According to PET-OMat-S (machine-learned potential), CeCu2Si2 in I4/mmm has a volume per atom of 16.3 Å3/atom. Measurements on it find a volume of 16.59 Å³/atom (198 K, diffraction).
According to r²SCAN+rVV10, C3H5F5O2S in P2_1/c, no. 14 has a number of 3p electrons per sulfur atom in filled states of 1.4, a normalized first moment of the occupied S 3p projected density of states about the VBM of -8.67 eV, a number of 2p electrons per fluorine atom in filled states of 5.3 and a normalized first moment of the occupied F 2p projected density of states about the VBM of -4.62 eV.
At the PBEsol level, yttrium oxide bromide (YOBr) in P4/nmm, no. 129 shows a lowest q = 0 optical phonon frequency ν_opt (minus sign if imaginary) of 66.99 1/cm, a one-third of the trace of the high-frequency dielectric tensor of 4.212, a long-wavelength refractive index n_∞ averaged over polarisation directions of 2.052 and a n_e − n_o of -0.178.
According to r²SCAN+rVV10 with HSE06 band edges, CaCl2 (100) (Pnnm)/Ca4Bi2O (001) (I4/mmm) has an E_v(CaCl2) - E_v(Ca4Bi2O) of -4.30 eV and an E_c(CaCl2) - E_c(Ca4Bi2O) of 1.82 eV.
According to PBEsol, Na2Li2SnO4 in C2/m, no. 12 (-1.5% strain applied along the [100] axis) (remark: without LO-TO splitting) has a maximum zone-center phonon frequency (no LO-TO splitting) of 588 1/cm.
At the r²SCAN level, Pd2CuBi in P4/mmm shows a bare conduction-electron plasma energy E_p of 5.25 eV, a lowest bare plasma energy over all polarisations of 4.79 eV, an energy of the lowest-lying plasmon of 11.62 eV, a plasmonic quality factor −ε_1/ε_2 at 633 nm of 0.46, a solar absorptance α_s (opaque) of 34 % and a luminous transmittance T_lum for a 10 nm thin film of 23 %.
According to HSE06 with r²SCAN's spin-orbit shift, WSeS on ZrSeS has a theoretical energy gap of ZrSeS of 1.376 eV and a theoretical energy gap of WSeS of 1.904 eV.
According to r²SCAN, Sr4Pd2Pt in R-3m, no. 166 has a number of 4d electrons per palladium atom in filled states of 9.7, a centroid of the occupied Pd 4d PDOS (E_F = 0) of -2.62 eV, a number of 5d electrons per platinum atom in filled states of 9.5 and a centroid of the occupied Pt 5d PDOS (E_F = 0) of -2.67 eV.
At the HSE06 level, Sr2BiPO6 in Cmc2_1, no. 36 (in the unit cell of Ca2BiPO6) shows a CBM effective mass of 0.92 m0.
At the r²SCAN level, KNa2PtO2 in Pnnm, no. 58 shows a CBM effective mass of 24.00 m0.
According to HSE06 with spin–orbit coupling, electrons in AgGaTeS in Cc has a Seebeck coefficient at room temperature and a carrier concentration of 1e+18 cm⁻³ of -252 μV K⁻¹, a Seebeck coefficient at room temperature and a carrier concentration of 1e+19 cm⁻³ of -92 μV K⁻¹ and a Seebeck coefficient at room temperature and a carrier concentration of 1e+20 cm⁻³ of -25 μV K⁻¹.
According to r²SCAN, CaFeRhC2 in I-4m2 has a density of 5.69 g/cm3.
According to r²SCAN, CsAg2CdF5 in Immm has a median optical transition energy of 11.09 eV.
At the LDA level, Ta3AlC2 MAX phase (+0.5% strain applied along the [0001] axis) shows a D(E) averaged from about 0.4 eV below to about 0.4 eV above E_F of 0.194 states/eV per atom.
At the r²SCAN+rVV10 level, Rb2Ag2SrBr6 in C2/m, no. 12 shows an E_form of -1.48 eV/atom.
At the r²SCAN with spin–orbit coupling level, electrons in Dy(OH)2Cl in P21/m shows a maximum S²σ/τ at room temperature of 4.3 ×10¹⁰ W/(m K² s), a maximum S²σ/τ at 600 K of 12 ×10¹⁰ W/(m K² s) and a maximum S²σ/τ at 900 K of 22 ×10¹⁰ W/(m K² s).
According to r²SCAN, YAl2B28 in P1, no. 1 has a distance to the convex hull of 0.0 meV atom⁻¹, a cohesive energy E_c of 6.12 eV/atom and a density of 2.99 g/cm3.
According to r²SCAN, Na3BiS4 in I-42m, no. 121 has a density of 2.841 g/cm3, a nearest-neighbor distance averaged over all atoms of 2.572 angstrom, a lattice parameter a of 6.355 angstrom, a lattice constant c of 11.76 angstrom and an average of the 4 shortest interatomic distances from the Na site of 2.772 angstrom.
According to r²SCAN with spin–orbit coupling, electron transport in LaY2N3 in C2/m, no. 12 (remark: The undoped crystal's own electrons and holes change the coefficient by 10 μV/K or more up to 10¹⁸ per cm³ at 600 K and up to 10¹⁹ at 900 K, and the second set's often at heavier doping and lower temperature too. Those values hang on the gap, and on giving electrons and holes the same relaxation time. r2SCAN usually makes a gap too narrow. HSE06 gives these bands a gap of 1.04 eV) has a maximum S²σ/τ at room temperature of 9.2 ×10¹⁰ W/(m K² s), a maximum S²σ/τ at 600 K of 25 ×10¹⁰ W/(m K² s) and a maximum S²σ/τ at 900 K of 44 ×10¹⁰ W/(m K² s).
At the r²SCAN+rVV10 level, P-6m2 NbN(10-10) on Fm-3m ZrB12(110) shows an interfacial work of separation of 3.39 J/m², a shortest interfacial contact distance of 1.49 angstrom and a work function difference (NbN minus ZrB12) of 0.609 eV.
At the r²SCAN+U level, YbCrTeO6 in P-31c, no. 163 shows a V_zz at the Cr nucleus of 0.76 ×10²¹ V/m², a quadrupole asymmetry parameter for chromium of 0.06, a size of the Cr NMR quadrupolar coupling C_Q of 2.77 MHz, a max. NQR freq. (Cr) of 1.39 MHz, a V_zz at the Te nucleus of 3.23 ×10²¹ V/m² and a quadrupole asymmetry parameter for tellurium of 0.26.
According to r²SCAN, In12GaBi3 in P4/mmm, no. 123 has a spectral position of the reflectivity minimum of 580 nm and a reflectivity at the dip of 79 %.
At the r²SCAN level, La2Sc2Si2N in I4/mmm, no. 139 shows an incompressibility of 84 GPa.
At the LDA level, the neutral antimony vacancy in Ga6P5Sb in P3m1, no. 156 (relative to the pure elements, supercell of 48 atoms) (remark: doubtful: it includes the strain energy of another functional's geometry) shows an E_f of 1.80 eV.